Calculated properties

compound  space group  system  theory  remark  result  experiment
P63/mmc InGaO3(11-20) on P4/nmm AgLaOS(001)  -  -  r2SCAN+rVV10  -  ideal work of separation (W_sep) 1.27 J/m2; shortest interfacial contact distance 2.27 angstrom; interface dipole potential step ΔV 0.282 eV  -
KCuPO₄ (potassium copper phosphate)  Cmce  -  r2SCAN+U  -  magnitude of the Cu quadrupole coupling constant 44.2 MHz; highest zero-field quadrupole resonance frequency of the Cu nuclei 22.7 MHz; EFG tensor eigenvalue Vzz for P -3.90 ×10²¹ V/m²; asymmetry parameter of the electric field gradient at P 0.64  -
Mg₁₄NbSb  P6̄m2  -  r2SCAN  -  DOS at the Fermi level 0.50 per eV per atom  -
Y₅Ir₄In(110) surface  P4/mmm  9.4 Å thin film  N12  doubtful  DOS within ~0.2 eV of EF 0.646 states/eV per atom  -
Mg3Rh3Ga2B  P-62m  -  r2SCAN  -  interband ε2 averaged over 800–2500 nm 43  -
C13H10ClN3O3  P-1  -  r2SCAN+rVV10  -  density of states effective mass for electrons 6.3 m_0; effective density of states for electrons at T = 300 K 4e+20 per cm³; ΔE to next CB 0.10 eV; hole effective mass mp* 2.3 m_0; hole DOS mass mdh 3.0 m_0; valence-band effective DOS at 300 K 1.3e+20 per cm³  -
ordered Ge₀.₀₆₂₅Si₀.₉₃₇₅  P1̄  -  r2SCAN shifted to the HSE06 gap  -  long-wavelength refractive index 3.35; high-frequency relative permittivity 11.2; refractive index at 589 nm 3.78; birefringence Δn at long wavelengths 0.001; Δn(589 nm) 0.005; threshold energy for direct absorption of 1 per micrometer 2.94 eV  -
NiPdF₆  R3̄  -  r2SCAN+U  -  depth of the opposite-spin VBM below the overall VBM 0.02 eV; CBM offset between the two spin channels 0.07 eV  -
Ag5BrI4  I4/mmm  -1% biaxial strain in the (110) plane  DSH+SOC  -  calculated minimum vertical band gap 3.352 eV  -
Ca8MgCu2  C2/m  -  r2SCAN  -  shortest Ca–Cu distance 3.07 angstrom; shortest Ca–Mg distance 3.41 angstrom  -
Ca₂Pt₃Au₄  Fmmm  -  r2SCAN  -  ρ_calc 14.1 g/cm³  -
Co₇NiSi₁₆(111) surface  Fm3̄m  -  r2SCAN  -  r2SCAN molecular adsorption energy of H₂O -0.28 eV  -
Ca2La2O5  C2/m  -  r2SCAN  -  ρ_calc 5.03 g/cm³; E_hull (compound itself excluded from the hull) 100 meV per atom; cohesive energy of the solid 6.29 eV atom⁻¹  -
HfTe  P4/nmm  -  r2SCAN+D4  -  K0 49 GPa  -
Ni2InAl  P4/mmm  -  r2SCAN  -  ε″ (interband, 3 eV) 9.4; ε″ (interband, 5 eV) 16  -
Na3Ag2IrO6  C2/m  -  r2SCAN  -  Ir-site μ_spin magnitude (incl. SOC) 0.90 μB  -
La₂P₄O₁₃ (lanthanum tetraphosphate)  C222₁  -  r2SCAN shifted to the HSE06 gap  -  long-wavelength refractive index 1.58; high-frequency relative permittivity 2.51; refractive index at 589 nm 1.59; birefringence Δn at long wavelengths 0.027; Δn(589 nm) 0.028; Abbe number Vd 73  -
HfTa2S5Se  P3m1  -  LDA  -  formation energy from the elements -1.29 eV atom⁻¹  -
Pd8AuSi2  Immm  -  r2SCAN  -  real dielectric function ε1(633 nm) -10; imaginary part of the dielectric function at 633 nm 20  -
Ba2AgO2F  R-3m  -  PBEsol  -  V/N 22.0 Å³ per atom  -
TaTi  P4/mmm  superlattice with 3/3 periodicity  LDA  -  DOS within ~0.4 eV of EF 1.707 states/eV per atom  -
Ge₂Si₃C₃  P3m1  [112̄0]–[11̄00] shear strain: +1.5%  PET-OMAD-S (machine-learned potential)  -  energy difference ΔE with respect to the unstrained lattice 0.773 meV per atom; shear stress τ 1.291 GPa  -
NaBa₂Ni₃O₆  C2/m  -  r2SCAN+U  -  V/N 13.9 Å³ per atom  NaBa2Ni3O6 (Fmmm): volume 13.98 Å³/atom (diffraction)
Fe₂NiPdTe₈  C2/m  -  MACE-MPA-0 (machine-learned potential)  -  wavenumber of the lowest-lying optical phonon at the Brillouin zone centre (negative if imaginary) 45.64 cm^-1  -